Simulation summary

- nitrogen oxychloride (NOCl) [Pnma, #62]: r²SCAN+D4 calculated band gap 2.18 eV
- SrAcCuH6 [C2, #5]: r²SCANh average volume per atom 14.3 A^3/atom
- antimony oxybromide (SbOBr) [P4/nmm, #129]: r2SCAN largest principal effective mass of holes 3.03 mₑ, separation ΔE between the top valence band and the next lower band at the hole band edge 0.69 eV, closest approach in energy of the next band to the lowest conduction band in the vicinity of the CBM 0.39 eV, minimum splitting between the top two valence bands near the VBM 0.25 eV, absolute CBM offset between spin channels 0.00 eV, energy separation between the VBM and the opposite-spin valence band edge 0.00 eV
- zinc-blende cadmium sulphide, at 4 GPa: PBEsol electron effective mass 0.12 mₑ; vs observed: CdS (P63mc) at ambient pressure: electron mass 0.2 m_e (300 K)
- ThAsSe [I4/mmm, #139]: r²SCAN+rVV10 formation energy per atom -1.66 eV/atom
- Pb [I41/amd]: PET-OMAD-S (machine-learned potential) average volume per atom 31.4 A^3/atom; vs observed: Pb (Fm-3m): volume 30.32 Å³/atom (diffraction)
- Ge(SeO3)2 [Pa-3]: r2SCAN mass density 4.57 g/cc, ΔE vs. competing phases 5 meV atom⁻¹, cohesive energy (E_coh) 4.00 eV/atom; vs observed: density 4.64 g/cm³ (β, cubic, single crystal, X-ray density from lattice parameters)
- Sc3Mn3Co10Ni2 [Cm, #8]: r2SCAN magnetic moment 1.52 μB/atom
- lithium thioantimonate (Li3SbS4) [I-42m, #121]: r²SCANh calculated minimum direct energy gap 3.40 eV, mass density 2.59 g/cc
- Pt4Al5Si3 [P-43m, #215]: r2SCAN mass density 8.40 g/cc, ΔE vs. competing phases 9 meV atom⁻¹, cohesive energy (E_coh) 5.40 eV/atom, D(EF) 0.31 per eV per atom
- Ni2B [I4/mcm]: PBEsol (remark: without LO-TO splitting) top zone-centre optical mode 501 cm^-1
- GaBPSb [P3m1, #156], +3% biaxial strain in the (0001) plane, other dimensions held: PET-OMAD-S (machine-learned potential) E(ε) − E(0) 22.11 meV atom⁻¹, average of the two in-plane principal stresses (tension taken as positive) 5.872 GPa
- Li3Y2Co9O18 [C2/m]: r2SCAN (remark: without LO-TO splitting) top zone-centre optical mode 676 cm^-1
- β-Si3N4 [P63/m], (0001) surface, 5.9 Å film: PET-OMat-S (machine-learned potential) surface energy σ 2.61 J/m²; vs observed: Si3N4 (phase not stated): mean surface energy 1.8 J/m² (clean powder surface)
- zinc-blende ZnO, +0.75% biaxial strain in the (001) plane: optB88-vdW average volume per atom 12.2 A^3/atom; vs observed: unstrained ZnO (P63mc): volume 11.90 Å³/atom (293 K, diffraction)
- VCoAs [Pnma, #62]: PBE formation energy per atom -0.43 eV/atom
- Sm2OTeF2 [P6_3/m, #176], temperature: 300: r2SCAN max. principal κL (300 K, BTE, r2SCAN) 3.26 W/m·K, κL (avg., isotopically pure, 300 K, r2SCAN-BTE) 2.11 W/m·K, r2SCAN BTE 4ph share of heat-carrying phonon scattering at room temperature 5 %, MFP below which phonons contribute 50% of κ_lat at room temperature (r²SCAN, BTE) 18.4 nm
- Cs3BrI2 [P4/mmm, #123], +1% biaxial strain in the (001) plane: LDA calculated smallest valence-to-conduction band gap at the same k-point 3.654 eV
- BaSn [Cmcm, #63]: PBEsol bulk elastic modulus 32 GPa
- Li3Si2 [R-3m, #166]: r²SCAN+rVV10 mass density 1.77 g/cc, cohesive energy (E_coh) 2.97 eV/atom, D(EF) 0.293 per eV per atom
- cesium hexabromobismuthate(III) (Cs3BiBr6) [P2_1/c, #14]: PBE magnetic moment 0.00 μB/atom
- LiPtSb [P6_3mc, #186]: r²SCAN, from the optical spectrum conduction-electron plasma energy 6.01 eV
- ZrHfO4 [I41/a]: PBEsol average volume per atom 10.9 A^3/atom
- AuTeI [P2_1/c, #14]: r²SCAN+D4 magnetic moment 0.00 μB/atom